formula & space group & case & functional & atomic volume [Å³/atom] & expt. \\
\hline
BaMg2Sb2 & P-3m1 & - & DFT (LDA) & 30.6 & volume 31.92 Å³/atom (diffraction) \\
KCuTiS$_{3}$ & C2/m, no. 12 & - & DFT-r2SCAN & 21.6 & - \\
Mg$_{3}$Co$_{4}$Ge$_{4}$ & I$\bar{4}$3m, no. 217 & - & DFT-r2SCAN & 15.7 & - \\
Zr$_{4}$Ta$_{2}$C$_{5}$ & C2/m, no. 12 & - & DFT-r2SCAN & 13.4 & - \\
Au5Cd & P3112 & no spin & DFT-r2SCAN & 17.9 & - \\
ordered Cs$_{0.2}$Li$_{0.8}$Cl & Cmmm, no. 65 & - & DFT-r2SCAN & 22.4 & - \\
PbV$_{2}$O$_{6}$ (lead(II) metavanadate) & P$\bar{3}$, no. 147 & - & r2SCAN+rVV10 & 12.7 & - \\
SrGaGeH & P3m1 & - & DFT-r2SCAN & 19.2 & - \\